Computed values

Ir<sub>2</sub>InAl [P4/mmm]
functional: r2SCAN
density: 14.46 g/cm³
mean distance to the nearest neighbour: 2.650 Å
lattice constant a: 2.983 Å
lattice constant c: 6.792 Å
mean distance from the Al site to its 8 nearest neighbours: 2.588 Å

MnAu6Zn12 [R-3]
functional: r2SCAN
mean Bader charge (Mn): 0.77 e
mean Bader charge (Au): -0.83 e
mean Bader charge (Zn): 0.35 e

ZnMnS<sub>2</sub>(11-20) surface [P3m1], terminated by ZnMnS<sub>2</sub> over ZnMnS<sub>2</sub>, from the bulk band edges
functional: HSE06
surface electron affinity: 3.36 eV

Cu<sub>2</sub>Cr<sub>3</sub>GeS<sub>8</sub> [R-3m], at a temperature of 300 K
functional: r2SCAN
frequency below which heat is carried (50%): 46 cm-1
frequency below which heat is carried (90%): 96 cm-1

V<sub>6</sub>Ga<sub>2</sub>C, (101) film, thickness ≈ 9 Å, indices referred to the ordered cell, W substituted for the outermost V
functional: GAM
work function: 4.13 eV

mercury telluride [P3<sub>2</sub>21]
functional: r²SCAN+rVV10
bulk over shear modulus: 1.91
longitudinal sound speed: 2.27 km/s
transverse sound speed: 1.26 km/s
mean sound speed: 1.40 km/s
Debye temperature: 133 K
minimum lattice thermal conductivity: 0.27 W/(m K)
expt.: HgTe (F-43m): longitudinal speed of sound = 2.76 km/s (298 K), Debye temperature = 141.5 K

InGaAs<sub>2</sub> [Pmc2<sub>1</sub>]
functional: r2SCAN
formation energy: -0.40 eV/atom

La<sub>5</sub>Ag<sub>4</sub>Zn(001) surface [P4/mmm], terminated by Ag over La and Zn
functional: r2SCAN
work function: 4.12 eV

Ge2Se3 [R-3m]
functional: r²SCAN+rVV10
colour CIELAB (L*): 69
colour CIELAB (a*): 1
colour CIELAB (b*): -1
colour CIELAB (C*): 2

Rb2B12H12 [Fm-3]
functional: r2SCAN
static dielectric constant: 3.9

Mg2SnGeN4 [Pc]
functional: r2SCAN
mean distance from Ge to its 4 nearest neighbours: 1.870 Å
mean distance from Sn to its 4 nearest neighbours: 2.064 Å

Mg<sub>8</sub>Au<sub>2</sub>Ga<sub>3</sub> [Cmmm]
functional: r2SCAN
interband ε2 (0.5 eV): 114
interband ε2 (0.75 eV): 97
interband ε2 (1 eV): 60
interband ε2 (1.25 eV): 37
interband ε2 (1.5 eV): 29
interband ε2 (2 eV): 15

TiCo<sub>3</sub> [Fm-3m]
functional: PBEsol
volume: 11.4 Å³/atom
expt.: TiCo3 (Pm-3m): volume = 11.38 Å³/atom (diffraction)

Rb<sub>2</sub>SrZn<sub>2</sub>O<sub>4</sub> [C2/m]
functional: r2SCAN
volume: 17.4 Å³/atom

Ba<sub>2</sub>LaInTe<sub>4</sub> [P2/m]
functional: r²SCAN+rVV10
elastic constant (C44): 28.5 GPa
elastic constant (C55): 29.2 GPa
elastic constant (C66): 18.8 GPa
elastic constant (C15): -15.3 GPa
elastic constant (C25): 12.7 GPa
elastic constant (C35): -1.0 GPa

IrSbTe [P2<sub>1</sub>/c]
functional: r2SCAN
bulk modulus: 127 GPa

Ba2GeSe4 [Ama2]
functional: r²SCAN+rVV10
electron effective mass: 0.53 m_e

Sr<sub>3</sub>In<sub>4</sub>Al<sub>2</sub> [C2/m]
functional: PBEsol
density of states within about 0.2 eV of the Fermi level: 0.420 states/eV per atom
shear modulus (Hill average): 26.89 GPa
Young's modulus (Hill average): 65.74 GPa
Poisson's ratio (Hill average): 0.223
longitudinal speed of sound in a polycrystal: 3.838 km/s
transverse speed of sound in a polycrystal: 2.293 km/s

LaYSe<sub>2</sub> [R3m]
functional: r²SCAN+rVV10
mean Bader charge (La): 1.27 e
mean Bader charge (Y): 1.76 e
mean Bader charge (Se): -1.52 e

Pb<sub>5</sub>Ti<sub>5</sub>O<sub>14</sub> [P1], O vacancy defect (v<sub>O</sub>), 1a site at (0.8, 0.89, 0.59)
functional: r²SCAN with HSE06 band edges
remark: further charges may be stable
transition level above valence band (+4/+2): 0.40 eV
transition level below conduction band (+4/+2): 0.98 eV
transition level above valence band (+2/0): 0.56 eV
transition level below conduction band (+2/0): 0.82 eV

Y<sub>3</sub>BiSe<sub>2</sub> [P-3m1]
functional: r²SCAN+rVV10
shear modulus: 38.8 GPa
Young's modulus: 99.6 GPa
Poisson ratio: 0.28
density: 6.75 g/cm³
hydrostatic bulk modulus: 76.4 GPa
universal anisotropy index: 2.4

ScIr<sub>3</sub>B<sub>4</sub> [P6<sub>3</sub>/m]
functional: r2SCAN
shear modulus: 115 GPa
Young's modulus: 304 GPa
Poisson ratio: 0.32
density: 12.8 g/cm³
hydrostatic bulk modulus: 275 GPa
universal anisotropy index: 0.12

Na<sub>2</sub>MnVSe<sub>4</sub> [P2/m]
functional: r2SCAN
states at the Fermi level per eV per atom of its element (Mn 3d): 0.23
states at the Fermi level per eV per atom of its element (V 3d): 1.26
states at the Fermi level per eV per atom of its element (Se 4p): 0.29

C14H12CuN2O8S2 [P-1]
functional: r²SCAN+rVV10
magnetisation: 0.031 T

YRhBC [P4/nmm]
functional: HSE06
formation energy: -0.64 eV/atom

K<sub>2</sub>PmDyS<sub>4</sub> [P2/m]
functional: r²SCAN+rVV10
nearest neighbours (Dy–S): 2.76 Å
nearest neighbours (Pm–S): 2.82 Å
nearest neighbours (K–S): 3.15 Å

K<sub>2</sub>U<sub>2</sub>HfS<sub>6</sub> [C2/m]
functional: HSE06
computed least direct gap: 0.54 eV

γ-magnesium orthosilicate, electrons
functional: r²SCAN + SOC
Seebeck coefficient at 600 K (doping 1e+18 per cm³): -467 μV/K
Seebeck coefficient at 600 K (doping 1e+19 per cm³): -272 μV/K
Seebeck coefficient at 600 K (doping 1e+20 per cm³): -106 μV/K

CoGaCr<sub>4</sub>S<sub>8</sub> [F-43m]
functional: r²SCAN and PBEsol+U
largest longitudinal e: 0.24 C/m²
largest longitudinal d: 2.3 pC/N
largest shear d: 4.0 pC/N
size of hydrostatic d: 0.0 pC/N
largest longitudinal g: 16.8 mV m/N
largest thickness coupling k2: 0.3 %

NiSi<sub>2</sub>(111) contact to Si(111) in the type-B epitaxial orientation, with carbon substituted for silicon at the interface, 1.95×10¹⁴ atoms/cm²
functional: r2SCAN
remark: another sort of site lies lower; a lone dopant may differ; an idealized interface; this method failed its lab check
electron barrier: 0.68 eV
hole barrier: 0.10 eV

Cd3ZnSeTe3 [R3m], -0.75% biaxial strain in the (10-10) plane
functional: HSE06
computed band gap: 1.27 eV

Y<sub>5</sub>CoRh<sub>4</sub> [P4/mmm]
functional: r2SCAN
colour CIELAB (L*): 72
colour CIELAB (a*): 6
colour CIELAB (b*): 7
colour CIELAB (C*): 9